DFT results

Cs2PdH4 (P42/mnm), +1.2% uniaxial strain along [001] / GGA-PBEsol / minimum optical phonon frequency ω_min at the Γ point (imaginary modes negative): 31.05 1/cm / relative permittivity εr (electronic contribution, averaged over directions): 3.040 / direction-averaged n(0): 1.744 / optical anisotropy Δn (ne − no): 0.023
zircon-type ScAsO4 (I41/amd), Mo on As's site / DD-RSH-CAM / ε(+1/0) − Ev: 4.98 eV / Ec − ε(+1/0): 2.70 eV
amorphous boron-nitrogen (74 at.% B and 26 at.% N, mass density 2.911 g cm⁻³) / r2SCAN+rVV10 (remark: a learned potential made the glass) / constant-volume specific heat (harmonic approximation, 500 K): 1.48 kJ/(kg K) / constant-volume specific heat (harmonic approximation, 600 K): 1.64 kJ/(kg K)
CdAg2SiTe3S (Cm) / HSE06 + spin-orbit coupling / equilibrium electron-hole pair density of the undoped crystal at 600 K: 3e+14 cm⁻³ / equilibrium electron-hole pair density of the undoped crystal at 900 K: 2.7e+16 cm⁻³
WC-type MoP(0001)/antifluorite Li2O(111) stack / r2SCAN+rVV10 with HSE06 band edges (remark: this method failed a lab check: a barrier's change between two metals on one substrate) / Ec − EF at the interface: 2.26 eV / EF − Ev at the interface: 4.40 eV
GaSb (F-43m), He diffusing interstitially, zinc-blende, charge state 0 / r²SCAN / three-dimensional migration energy: 0.58 eV
delafossite RhAgO2, electrons in the conduction band / HSE06 + spin-orbit coupling / thermopower S with 1e+18 carriers/cm³ at 600 K: -658 μV K⁻¹ / thermopower S with 1e+19 carriers/cm³ at 600 K: -460 μV K⁻¹ / thermopower S with 1e+20 carriers/cm³ at 600 K: -266 μV K⁻¹ / thermopower S with 1e+21 carriers/cm³ at 600 K: -101 μV K⁻¹
HgSr2O2Cl2 (C2/m) / HSE06 / calculated bandgap energy: 4.99 eV
Ba3In2O5Se (P4/mmm), electrons / r2SCAN + spin-orbit coupling (remark: The undoped crystal's own electrons and holes change the coefficient by 10 μV/K or more up to 10¹⁸ per cm³ at 900 K, and the second set's often at heavier doping and lower temperature too. Those values hang on the gap, and on giving electrons and holes the same relaxation time. r2SCAN usually makes a gap too narrow. HSE06 gives these bands a gap of 1.31 eV) / peak τ-scaled power factor σS²/τ at 300 K: 1.9 ×10¹⁰ W/(m K² s) / peak τ-scaled power factor σS²/τ at 600 K: 5.3 ×10¹⁰ W/(m K² s) / peak τ-scaled power factor σS²/τ at 900 K: 9.6 ×10¹⁰ W/(m K² s)
V3WC4 (Amm2) / GGA-PBEsol / DOS within ~0.2 eV of EF: 0.748 states/eV per atom / Hill shear modulus: 57.86 GPa / E_VRH: 160.1 GPa / νH: 0.383 / speed of sound (longitudinal, polycrystalline): 6.643 km s⁻¹ / shear sound speed (polycrystalline): 2.888 km s⁻¹
Rh7Co2 (P-31m) / r²SCAN / largest sphere-integrated spin magnetic moment: 2.25 Bohr magnetons
pyrochlore Lu2V2O7 (Fd-3m), transition: Curie / HSE06 fit to orders / Curie temperature TC in the mean-field approximation (energy-mapping method, HSE06): 55 K / paramagnetic Curie temperature θp by energy-mapping analysis with HSE06: 55 K / width of the magnon spectrum from mapping HSE06 energies of magnetic orders onto a spin model: 38 meV / spin-wave stiffness constant from a fit to HSE06 energies of magnetic configurations: 57 meV Å²; vs measured: Curie-Weiss temperature 97.4 K (from the high-temperature magnetic susceptibility, on a powder)
Pr2Li2Ge3 (Cmcm) / r²SCAN / elastic modulus c44: 40.6 GPa / elastic modulus c55: 66.0 GPa / elastic modulus c66: 53.7 GPa
Mg2Y4C (010) surface (Cmmm), Mg-terminated, with Y beneath / r²SCAN / work function Φ: 2.91 eV
SnTiMg4O8 (P-1) / HSE06+BSE / binding energy of the lowest zero-momentum exciton: 1.282 eV / lowest bright exciton energy: 3.487 eV / refractive index at 589 nm including excitonic effects: 2.000
SnAl3PdMg3Ge (P-6) / TPSS (remark: doubtful: it includes the strain energy of another functional's geometry) / energy of mixing ΔE_mix (reference states: Mg3PdAl3Ge2 and Mg3PdAl3Sn2, both in space group P-62m): 7.142 meV/atom